Calculated properties

crystal  symmetry  case  theory  remark  result  experiment
ZnCl₂O₄  P1̄  -  r²SCAN  -  net magnetization 0.00 μ_B/atom  -
Cu₂ThP₂  P3̄m1  -  r²SCAN  -  V/N 18.1 Å^3/atom  volume = 18.18 Å³/atom (diffraction)
Au₂Bi₄O₉  P4̄2₁c  -  r2SCAN+rVV10  -  density 10.11 g/cc; energy relative to competing phases 16 meV atom⁻¹; cohesive energy of the solid 3.89 eV atom⁻¹  -
Al₂InP₃  P3m1  -  GW (G0W0@LDA)  -  calculated minimum direct band gap 2.304 eV  -
ZnMgO₂  P4/mmm  +2.4% (001) biaxial strain  PBEsol  -  c13 120.2 GPa; c33 314.5 GPa; c44 112.1 GPa; energy difference ΔE with respect to the unstrained lattice 8.067 meV atom⁻¹; mean biaxial stress (tension positive) 6.016 GPa; Voigt-Reuss-Hill Poisson ratio ν_VRH 0.260  -
Lu13Ni6  Im-3  -  r²SCAN  -  maximum on-site magnetic moment 0.47 Bohr magnetons; magnetization 0.05 T; modulus of the electron spin polarization P(EF) 47 %; energy of the lowest non-ferromagnetic order relative to the ferromagnetic state 28 meV per magnetic atom  -
RbAsO2  I-4  -  r²SCAN  -  net magnetization 0.00 μ_B/atom  -
In₂O₃ (diindium trioxide)  C2/c  -  PBEsol  doubtful  static dielectric constant 7.8  -
layered LiCoO2  R-3m  -  PBEsol  -  V/N 7.9 Å^3/atom  volume = 8.06 Å³/atom (diffraction)
KGeBrCl₂  Pnma  -  the Bethe-Salpeter equation (on r2SCAN's bands)  -  Bethe-Salpeter binding energy Eb of the first singlet exciton 1.037 eV; splitting between the lowest singlet and the lowest bright exciton 37 meV; splitting between the lowest singlet and the first non-dark singlet 37 meV; total oscillator strength density of the lowest-lying bright exciton 5.00 per nm³; lowest bright exciton oscillator strength for optimally polarised light 15.0 per nm³; singlet–triplet energy gap ΔEST 642.1 meV  -
CsInSb  P4/nmm  -  r2SCAN+rVV10  -  net magnetization 0.00 μ_B/atom  -
YS (yttrium monosulphide)  Fm3̄m  with the lattice vectors of YSe  r²SCAN  -  near-Fermi-level density of states (DOS, window half-width ≈ 0.2 eV) 0.522 states/eV per atom; average electron speed at the Fermi level 7.817 10⁵ m/s; Hill-averaged shear modulus GH 32.88 GPa; Hill-averaged Young's modulus 82.38 GPa; c11 130.1 GPa; c12 18.32 GPa  unstrained YS (Fm-3m): shear modulus = 48.88 GPa (single crystal, isotropic average of ultrasonic single-crystal elastic constants), Young's modulus = 125.5 GPa (single crystal, isotropic average of ultrasonic single-crystal elastic constants), C11 = 250 GPa, C12 = 20 GPa
Au₂K₂TeSe  Pmmn  -  PBE  -  V/N 30.7 Å^3/atom  -
ThOF₂ (thorium oxide difluoride)  P2₁/c  -  PBE  -  formation enthalpy -3.97 eV atom⁻¹  ThOF2 (phase not stated): formation enthalpy = -1665.2 kJ/mol (298 K)
MoTaCAs  P3m1  -  RPBE  doubtful: it includes the strain energy of another functional's geometry  formation enthalpy -0.09 eV atom⁻¹  -
D022 NbAl3  I4/mmm  -  PBEsol  -  lowest ω_opt(Γ) (< 0 if imaginary) 173.8 cm⁻¹  -
HgBaSe₂  I4/mcm  -  r2SCAN+rVV10  -  density 6.52 g/cc; energy relative to competing phases 39 meV atom⁻¹; cohesive energy of the solid 3.42 eV atom⁻¹  -
CsCl-type ZnAu  -  +1.6% (001) biaxial strain  CHGNet 0.3.0 (machine-learned potential)  -  energy difference ΔE with respect to the unstrained lattice 0.158 meV atom⁻¹; mean biaxial stress (tension positive) 0.149 GPa  -
MoWSi₄  P4/mmm  -  PET-OMAD-S (machine-learned potential)  -  formation enthalpy -0.52 eV atom⁻¹  -
V₂KH₇  Amm2  -  a test of r2SCAN's magnetic order (no splitting calculated)  -  mean AM spin splitting at the HSE06 level 0.000 eV  -
Lu₂CI₂  P3̄m1  -  r2SCAN+D4  -  density 7.99 g/cc; energy relative to competing phases -56 meV atom⁻¹  -
BiKF₄  R3̄m  window: 120 400  PBEsol  -  phonon frequency ω of the strongest Raman-active mode with 120 < ω < 400 cm⁻¹ 159 cm⁻¹; Raman scattering efficiency of the strongest peak in the 120–400 cm⁻¹ range 41.3 10⁻⁹ per cm and steradian; Raman efficiency summed over all non-longitudinal modes between 120 and 400 cm⁻¹ 74.4 10⁻⁹ per cm and steradian; area of the most intense Raman band in the 120–400 cm⁻¹ range as a percentage of the full-spectrum area 33 %; ω_max(Γ) without LO-TO splitting 420 cm⁻¹  -
WAu₂S₄  P4̄2m  uniaxial strain ∥ [110]: +3%, transverse dimensions constant  PBE+D3(BJ)  -  lowest ω_opt(Γ) (< 0 if imaginary) 35.78 cm⁻¹  -
TaTlO₃  Pm3̄m  -  r²SCAN  -  calculated Eg 0.93 eV  -